First-principles data

| Crystal | Symmetry | System | expt. | Theory | Remark | Result |
|---|---|---|---|---|---|---|
| chromium antimony triselenide (CrSbSe3) | Pnma | - | - | r2SCAN+rVV10 | - | opposite-spin valence band edge below the VBM 0.30 eV; conduction band edge splitting ΔEc between spin channels 0.30 eV |
| Fe1 In1 Pt2 | P4/mmm | - | - | SOGGA | not the ground state | DOS near EF (about ±0.2 eV) 0.657 states/eV per atom; average band velocity magnitude at EF 4.189 10⁵ m/s; spin polarisation in the vicinity of the Fermi level -55.47 %; maximum site-projected spin moment 2.929 Bohr magnetons |
| Al2 Co3 W1 | P4/mmm | biaxially strained by +0.75% in the (001) plane | - | PBEsol | - | lowest Γ-point phonon frequency excluding acoustic modes (imaginary reported as negative) 125.2 cm⁻¹ |
| Mn1 S6 V2 | C2/m | - | - | LDA | - | magnetic moment 0.09 μB per atom |
| I6 In2 Tl1 U1 | R3 | - | - | r2SCAN+U | - | formation energy from the elements -0.86 eV/atom |
| I-42d ZnGeP2(110) on I-42d CuAlS2(110) | - | - | - | r2SCAN+rVV10 | - | ideal work of separation 1.71 J m-2; shortest cross-interface distance d_min 2.22 angstrom; interfacial dipole -0.02 eV |
| Ag1 Cl6 Hf1 Li1 | P-31c | - | - | r2SCAN | - | Cl quadrupolar coupling constant CQ (absolute value) 14.5 MHz; highest nuclear quadrupole resonance frequency of chlorine 7.80 MHz |
| Hf1 O6 V2 | C2/m | - | - | r2SCAN+U | - | average electron effective mass 4.00 m0 |
| zirconia (ZrO2) | Pnma | - | ZrO2 (P21/c): volume 11.73 Å³/atom (298 K, diffraction) | r2SCAN | - | atomic volume 11.8 Å³ per atom |
| delafossite ScCuO2 | R-3m | biaxially strained by +0.5% in the (11-20) plane | - | rigid-ion Morse (force field) | without LO-TO splitting | maximum zone-center phonon frequency (no LO-TO splitting) 804 cm⁻¹ |
| Au1 In1 Sr2 | P4/mmm | - | - | r2SCAN | - | C_abs/V of a small sphere in water (400–700 nm) 37 μm²/μm³; C_abs/V of a small sphere in water (700–1350 nm) 5.9 μm²/μm³ |
| Mn1 Nb1 O4 | C2/m | - | - | r2SCAN+SOC | - | Mn orbital moment for magnetization along [0.22 0 1] -0.026 Bohr magnetons |
| Ba3 Ga2 Sb4 | C2/m | - | - | HSE06+SOC | - | Seebeck coefficient S (undoped, DOS scattering, 600 K) -23 μV/K; Seebeck coefficient S (undoped, DOS scattering, 900 K) -38 μV/K |
| Co1 Ga5 Ni1 Zn1(111) surface | Pmn2_1 | - | - | r2SCAN | - | adsorption energy of intact H2 (r²SCAN) -0.89 eV |
| Ru6Al5As | Immm | - | - | r2SCAN | - | Re(ε) at 633 nm 3.1; Im(ε) at 633 nm 5.2 |
| Bi(0001)–olivine-type BeAl2O4(101) interface | - | - | - | r2SCAN+rVV10 with HSE06 band edges | - | Schottky barrier to the conduction band 4.73 eV |
| Ca1 Cu1 O4 Rh1(011) surface | Imma | top layer a half layer of O, then O and Cu2Rh | - | r2SCAN | - | WF 5.22 eV |
| CaPbSO6 | P312 | - | - | WC | without LO-TO splitting | maximum zone-center phonon frequency (no LO-TO splitting) 678 cm⁻¹ |
| C1 In1 Ni1 Rh2 | P4/mmm | - | - | r2SCAN | - | Ni 3d contribution to N(EF) in states per eV per Ni atom 0.96; Rh 4d contribution to N(EF) in states per eV per Rh atom 0.70; In 5s contribution to N(EF) in states per eV per In atom 0.011; In 5p contribution to N(EF) in states per eV per In atom 0.36; C 2p contribution to N(EF) in states per eV per C atom 0.36 |
| Ir2 Ti1 Y2 | C2/c | - | - | r2SCAN | - | formation energy from the elements -0.86 eV/atom |
| B2 Na2 O10 Te1 Y2 | P2_1/c | - | - | r2SCAN shifted to the HSE06 gap | - | refractive index approximately perpendicular to (001) at a wavelength of 589 nm 1.76; nb(589 nm) 1.77; n (λ = 589 nm, E at 4° to a) 1.78 |
| β-zirconium monosilicide | - | - | - | r2SCAN | - | lowest Γ-point phonon frequency excluding acoustic modes (imaginary reported as negative) 160.2 cm⁻¹ |
| C8H11N3O4Zn | P-1 | - | - | r2SCAN+rVV10 | - | [111] hole mass 2.2 m0; hole mass along an axis tilted 9° from [1−11] 42 m0 |
| Al9 Hf1 Li2 | P4/mmm | - | - | r2SCAN | - | Hf 5d contribution to N(EF) in states per eV per Hf atom 0.51; Al 3p contribution to N(EF) in states per eV per Al atom 0.23 |
| FeBr2·4H2O | P21/c | - | - | r2SCAN+U+rVV10 | - | mh* along c 4.2 m0; mh* (∥ b) 9.6 m0 |
| C14H19BO4 | P21 | - | - | r2SCAN+rVV10 shifted to the HSE06 gap | - | direct absorption onset at α = 1 μm⁻¹ 4.96 eV; computed blueshift of the absorption onset from the bandgap 0.00 eV; direct absorption onset at α = 10 μm⁻¹ 5.07 eV; optical absorption coefficient for vertical transitions at a wavelength of 589 nm 0.00 per μm; ideal solar cell efficiency for a 0.5 μm thick absorber with direct absorption only 0.0 % |
| Sn2(SO4)3 | R-3 | - | - | r2SCAN+rVV10 | - | computed electronic band gap 3.48 eV |
| magnesium manganite (MgMn2O4) | I4_1/amd | - | volume 10.88 Å³/atom (diffraction) | r2SCAN+U | - | atomic volume 10.9 Å³ per atom |
| C15 TiCo2 | Fd-3m | - | - | HSEsol | - | DOS near EF (about ±0.4 eV) 0.906 states/eV per atom |
| Ag2 Ga1 In1 Te4 | I-42m | - | - | r2SCAN | - | unit-cell parameter a 6.286 angstrom; c lattice constant 13.09 angstrom |
| Sr2ZnSb2 | Ibam | - | - | HSE06 | - | computed electronic band gap 0.43 eV |
| Ag3 P2 S8 Y1(001) surface | C2/c | top layer S, then 2 S, P and S, from the bulk band edges | - | r2SCAN | - | VBM depth below vacuum 6.69 eV |